LiAuGe (P63/mmc) was studied in MACE-MPA-0 (machine-learned potential), where its B0 equals 73 GPa. HoAl3 (R-3m, no. 166) was studied in DFT (PBE), where its B0 equals 75 GPa. Within DFT-LDA, ordered BaSe0.5S0.5 (P4/mmm, no. 123) is found to have a B0 of 47 GPa. zinc-blende gallium monoarsenide (at 6 GPa) was studied in DFT (PBEsol), where its B0 equals 96 GPa. In the lab, GaAs (F-43m) at ambient pressure shows a bulk modulus of 75.5 GPa. ordered Ba0.25Sr0.75S (Pm-3m, no. 221) was studied in DFT (PBEsol), where its B0 equals 51 GPa. Within r2SCAN meta-GGA, Y3PS3 (R3c, no. 161) is found to have a B0 of 72 GPa. TaRu2Al (P4/mmm, no. 123) was studied in MACE-MPA-0 (machine-learned potential), where its B0 equals 268 GPa. Within PET-OMAD-S (machine-learned potential), TiTaGe2 (R-3m) is found to have a B0 of 132 GPa. Rb3(PF6)2I (R-3c, no. 167) was studied in r²SCAN+rVV10, where its B0 equals 18 GPa. Within PET-OMat-S+D3(BJ) (machine-learned potential), WMo3S8 (Pmm2) is found to have a B0 of 59 GPa. Within DFT (PBEsol), SrAg2Ge2 (I4/mmm, no. 139) is found to have a B0 of 73 GPa. Within DFT (PBEsol), ilmenite magnesium metastannate is found to have a B0 of 152 GPa. VMoGeSi3 (Amm2, no. 38) was studied in PET-OMat-S (machine-learned potential), where its B0 equals 172 GPa. Within r2SCAN meta-GGA, Ni3HgSnS2 (R-3m) is found to have a B0 of 87 GPa. Within r2SCAN meta-GGA, Na2ThF6 (P-3, no. 147) is found to have a B0 of 50 GPa. Within r2SCAN meta-GGA, TiNbC2 (I41/amd, no. 141) is found to have a B0 of 290 GPa. Within DFT (PBEsol), AlBP2 (P3m1, no. 156) is found to have a B0 of 108 GPa. Zn2HgS2Te (P3m1, no. 156) was studied in PET-OMAD-S (machine-learned potential), where its B0 equals 55 GPa. TaZr2C2N (P3m1, no. 156) was studied in r2SCAN meta-GGA, where its B0 equals 265 GPa. HfPd2In (Fm-3m, no. 225) was studied in DFT-LDA, where its B0 equals 179 GPa. Within DFT (PBEsol), AlB2-type scandium diboride (P6/mmm, no. 191) is found to have a B0 of 201 GPa. In the lab, ScB2 (P6/mmm) shows a bulk modulus of 196 GPa (powder, high-pressure X-ray diffraction). ordered Na1.75Li0.25Se (P-43m, no. 215) was studied in PET-OMat-S (machine-learned potential), where its B0 equals 24 GPa. Within PET-OMAD-S (machine-learned potential), layered LiCoO2 (R-3m) (at 15 GPa) is found to have a B0 of 211 GPa. As measured, LiCoO2 (R-3m) at ambient pressure has a bulk modulus of 149.2 GPa. Within r2SCAN meta-GGA, V6SbTe (Pm-3, no. 200) is found to have a B0 of 189 GPa. Ti2Ta (P6/mmm, no. 191) was studied in r2SCAN meta-GGA, where its B0 equals 137 GPa. Within r²SCAN+rVV10, HfAu2Zn (Fm-3m, no. 225) is found to have a B0 of 161 GPa. Within PET-OMat-S (machine-learned potential), ordered AlAs0.5Sb0.5 (P-4m2, no. 115) is found to have a B0 of 57 GPa. ordered Zn0.75Hg0.25Se (P-43m, no. 215) was studied in PET-OMAD-S (machine-learned potential), where its B0 equals 59 GPa. fcc iridium (Fm-3m, no. 225) (at 4 GPa) was studied in DFT (PBEsol), where its B0 equals 410 GPa. In experiments on Ir (fcc, Fm-3m) at ambient pressure, the bulk modulus is 355 GPa. ordered Cd0.5Hg0.5S (P-4m2, no. 115) was studied in PET-OMAD-S (machine-learned potential), where its B0 equals 59 GPa. ZrNi2Ga (Fm-3m) (on the lattice of TiNi2Ga) was studied in DFT-LDA, where its B0 equals 297 GPa. Within DFT (PBEsol), face-centered cubic elemental rhodium is found to have a B0 of 297 GPa. Measurements on it find a bulk modulus of 271 GPa (fcc).